Simulation summary

1. Ag2CeK2Se4 [C2/m]: r2SCAN+rVV10 energy above the convex hull 0.0 meV/atom, cohesive energy Ec 3.84 eV atom⁻¹, volumetric mass density 5.22 g/cm³
2. Ga3Ni12Ti [P4/mmm]: r2SCAN meta-GGA plasma frequency 2.74 eV, root mean square (RMS) electron velocity on the Fermi surface 2.32 ×10⁵ m/s, ρλ 18.7 ×10⁻¹⁶ Ω m², min. plasma freq. 2.22 eV, maximum plasma frequency 2.96 eV, best-axis ρλ 16.1 ×10⁻¹⁶ Ω m²
3. CaSnIrO6 [P-31c], at 600 K: r2SCAN meta-GGA median phonon MFP for thermal transport 14 nm, median vg of heat-carrying phonons 2.5 km s⁻¹, median relaxation time of heat-carrying phonons 5.6 ps
4. CoTiH3 [Cmcm]: r2SCAN meta-GGA first-step weight loss due to H2 release 0.92 %
5. Zn2CdMgSe4 [R3m]: r2SCAN+rVV10 E_f -0.93 eV atom⁻¹
6. In4BSb5 [Imm2]: DFT-LDA D(E) averaged from about 0.2 eV below to about 0.2 eV above EF 0.056 states/eV per atom
7. MgO [Fm-3m]: r2SCAN meta-GGA compression modulus 167 GPa; vs measured: bulk modulus = 163 GPa (300 K, adiabatic)
8. BiNaRb2F6 [Fm-3m], hole carriers: HSE06 + SOC (remark: The holes are so heavy that they may hop rather than move in bands, which the calculation assumes) thermoelectric power (TEP) at 600 K with doping of 1e+18 per cubic centimetre 831 uV/K, thermoelectric power (TEP) at 600 K with doping of 1e+19 per cubic centimetre 632 uV/K, thermoelectric power (TEP) at 600 K with doping of 1e+20 per cubic centimetre 434 uV/K, thermoelectric power (TEP) at 600 K with doping of 1e+21 per cubic centimetre 231 uV/K
9. C6H8O4 [P1]: r2SCAN+rVV10 shifted to the HSE06 gap direct absorption onset at α = 1 μm⁻¹ 4.94 eV, calculated absorption onset relative to the band gap 0.22 eV, direct absorption onset at α = 10 μm⁻¹ 5.41 eV, absorption coefficient at 589 nm from direct transitions 0.00 per μm, maximum theoretical PV efficiency for a 0.5-micrometer-thick absorber (direct absorption only) 0.0 %
10. MnGeAs2 [I-42d]: revPBE lattice parameter along the a axis 5.875 Å, unit-cell parameter c 11.256 Å
11. TiHf3C2Sb2 [P3m1]: r2SCAN meta-GGA ε″ (interband, 3 eV) 11, ε″ (interband, 5 eV) 12
12. monoclinic ZrO2 [P21/c]: optB86b-vdW, Reuss's bound, as under hydrostatic pressure compression modulus 143 GPa; vs measured: bulk modulus = 187 GPa (single crystal, average of single-crystal elastic constants from Brillouin scattering)